Simulation summary

r2SCAN meta-GGA gives ordered Sr0.5Ca0.5AgF3 (space group P2_1/c, #14) a bulk modulus B of 61 GPa.
r2SCAN meta-GGA gives kesterite Ag2ZnGeSe4 an ω_max of 274 cm^-1, a maximum ω_LO(Γ) of 273 cm^-1, an average phonon wavenumber of 135 cm^-1, a Debye temperature θ_D from the average phonon frequency of 258 K, a maximum phonon gap of 41 cm^-1 and a ZPVE of 25.0 meV per atom.
DD-RSH-CAM gives LaLuAl2O6 (space group P-3m1) (at 10 GPa) a calculated lowest direct band-gap energy E_dir of 7.124 eV.
r2SCAN+rVV10 gives P63mc CdS(10-10) on F-43m YNiBi(100) a work of separation of 1.18 J/m2, a shortest nearest-neighbour distance across the interface of 2.22 angstrom and an interface dipole potential step ΔV of 0.52 eV.
r2SCAN meta-GGA gives ordered In0.25Ga0.75P0.5Sb0.5 (space group P-4m2, #115) a lowest optical phonon frequency at Γ (imaginary shown as negative) of 52.97 cm^-1.
r2SCAN+rVV10 gives CuAlCOCl4 (space group P-1) an EFG tensor eigenvalue V_zz for Cu of -4.89 ×10²¹ V/m², an EFG asymmetry parameter η at the Cu site of 0.20, a magnitude of e²qQ/h at the Cu site of 26.0 MHz, a position of the highest-frequency peak in the copper NQR spectrum of 13.1 MHz, an EFG tensor eigenvalue V_zz for Al of -1.45 ×10²¹ V/m² and an EFG asymmetry parameter η at the Al site of 0.22.
Experimentally, La2MoO6 (I-42m) has a band gap of 3.65 eV (powder, absorption edge from reflection spectrum). HSE06 hybrid DFT predicts that La2MoO6 (space group P-1, #2) has a calculated band gap E_g of 2.11 eV.
r2SCAN+rVV10 gives Th3Bi2N2 (space group C2/m, #12) an electronic DOS at the Fermi energy of 0.026 per eV per atom.
r2SCAN meta-GGA gives Mg4IrPt3 (space group P4/mmm, #123) a formation enthalpy of -0.76 eV per atom.
r2SCAN meta-GGA predicts that YRh2Si4 (space group Pnma, #62) has a mean imaginary part of the interband dielectric function from 800 to 2500 nm of 21.
DFT (PBEsol) predicts that TiPt2Ga (space group P6_3/mmc, #194) has an average volume per atom of 15.8 Å³/atom.
r2SCAN+U predicts that BaCo4InO7 (space group P1) has a first-neighbor distance r(Co–O) of 1.84 angstrom, a first-neighbor distance r(In–O) of 2.14 angstrom and a first-neighbor distance r(Ba–O) of 2.74 angstrom.
r2SCAN meta-GGA gives Au3C (space group R-3m, #166) a density ρ of 12.97 g/cm³, a mean nearest-neighbour distance of 2.129 angstrom, an a-axis lattice constant of 6.021 angstrom, a lattice constant c of 7.377 angstrom and an average Au-site bond length (2 nearest neighbors) of 2.129 angstrom.
r2SCAN meta-GGA predicts that Li2Mg2TeO6 (space group C2/m, #12) has an electron density-of-states effective mass of 0.59 m_0, an effective density of states at the conduction band edge at 300 K of 1.1e+19 cm^-3, an energy offset of the second conduction band from the first of 3.53 eV, a hole mass of 2.6 m_0, a m_dh* of 3.3 m_0 and a VB effective density of states at 300 K of 1.5e+20 cm^-3.
r2SCAN meta-GGA gives NaCrHfS4 (space group P2/m, #10) a magnitude of e²qQ/h at the Cr site of 4.54 MHz, a position of the highest-frequency peak in the chromium NQR spectrum of 2.57 MHz, an EFG tensor eigenvalue V_zz for Hf of -2.87 ×10²¹ V/m², an EFG asymmetry parameter η at the Hf site of 0.46, a magnitude of e²qQ/h at the Hf site of 234 MHz and a position of the highest-frequency peak in the hafnium NQR spectrum of 49.0 MHz.
DFT (PBEsol) gives CsCdIrCl6 (space group P312, #149) (fixed CsMgIrCl6 cell) a bulk modulus B of 24 GPa.
r2SCAN meta-GGA predicts that Zr6CoCu (space group I4/mmm, #139) has a Co magnetic moment of 1.54 μ_B.
r2SCAN+U predicts that BaFeSn2F8 (space group P-1, #2) has an ω_max of 521 cm^-1, a maximum ω_LO(Γ) of 521 cm^-1, an average phonon wavenumber of 200 cm^-1, a Debye temperature θ_D from the average phonon frequency of 383 K, a maximum phonon gap of 0 cm^-1 and a ZPVE of 37.2 meV per atom.
r2SCAN meta-GGA predicts that ScHfCo2Al4 (space group Amm2, #38) has an unscreened intraband plasma energy of 3.70 eV, a minimum principal-axis bare plasma energy ħω_p,min of 2.95 eV, a lowest plasmon energy of 16.69 eV, a solar absorptance α_s (opaque) of 44 %, a visible transmittance T_vis at a film thickness of 10 nm of 22 % and a spectral extent of optical hyperbolicity of 0.00 eV.
r2SCAN meta-GGA predicts that V6Ru5Pt (space group Immm, #71) has an average V Bader charge of 1.11 e, an average Ru Bader charge of -1.05 e and an average Pt Bader charge of -1.44 e.
When unstrained C24H20Si (P-421c) is measured, the volume is 10.29 Å³/atom (293 K, diffraction). HSE06+D3 gives C24H20Si (space group P-421c) (-0.5% biaxial strain in the (110) plane) an average volume per atom of 9.7 Å³/atom.
r2SCAN+U gives Rb2MgNp3O12 (space group C2/m, #12) a total m_s (with SOC) of 0.95 μB per formula unit.
r2SCAN+SOC gives holes in ordered CuIn0.5Ga0.5Te2 (space group I-4, #82) (remark: The undoped crystal's own electrons and holes change the coefficient by 10 μV/K or more up to 10¹⁸ per cm³ at 600 K and up to 10¹⁹ at 900 K, and the second set's often at heavier doping and lower temperature too. Those values, of which some even have their sign reversed, hang on the gap, and on giving electrons and holes the same relaxation time. r2SCAN usually makes a gap too narrow. HSE06 gives these bands a gap of 1.00 eV) a maximum PF/τ at 300 K of 5.1 ×10¹⁰ W/(m K² s), a maximum PF/τ at 600 K of 18 ×10¹⁰ W/(m K² s) and a maximum PF/τ at 900 K of 37 ×10¹⁰ W/(m K² s).
TM gives Ni7Si (space group Fm-3m, #225) an electronic density of states near the Fermi level (within about 0.2 eV) of 1.124 states/eV per atom, a spin polarization P close to the Fermi level of -62.03 % and a highest spin moment of any atom of 0.629 μ_B.
r2SCAN meta-GGA predicts that Sc4CoPt3 (space group I4/mmm) has a first-neighbor distance r(Sc–Pt) of 2.75 angstrom and a first-neighbor distance r(Sc–Co) of 2.81 angstrom.
r2SCAN+rVV10 gives C6H6N2OS2 (space group P2_1, #4) a N 2p PDOS per atom integrated over occupied states of 3.8, an occupied N 2p band centre relative to the VBM of -5.02 eV, a S 3p PDOS per atom integrated over occupied states of 3.1 and an occupied S 3p band centre relative to the VBM of -4.40 eV.
HSE06 hybrid DFT predicts that a Zn-on-Ga substitution adjacent to a C-on-O substitution in monoclinic Ga2O3 (remark: the host may rearrange around C_O–Zn_Ga(+5); C_O–Zn_Ga(+5) may not be converged) has a complex binding energy (C_O^•••• + Zn_Ga^• → (C_O-Zn_Ga)^•••••, energy released on pairing) of 4.12 eV.
HSE06 hybrid DFT gives N on O's site in α-PbO2-type SnO2 (space group Pbcn) a transition level ε(+3/+2) measured from the VBM of 0.79 eV, a transition level ε(+3/+2) measured down from the CBM of 2.34 eV, a transition level ε(0/-1) measured from the VBM of 2.84 eV and a transition level ε(0/-1) measured down from the CBM of 0.29 eV.
HSE06 hybrid DFT gives LaZnAsSe (space group R-3m, #166) a calculated monolayer band gap of 1.02 eV.
r2SCAN meta-GGA predicts that Hf6GaAs2 (space group P-62m, #189) has an average Hf Bader charge of 0.93 e, an average Ga Bader charge of -1.80 e and an average As Bader charge of -1.89 e.
r2SCAN meta-GGA gives the (10-10) surface of ZrPt3Al2 (space group P63/mmc) (ending in PtAl over ZrPt) an electron work function of 4.60 eV.
HSE06 hybrid DFT gives the (001) surface of Ti3CuAl2 (space group P2/m) (20.5 Å film) a calculated band gap E_g of 0.00 eV.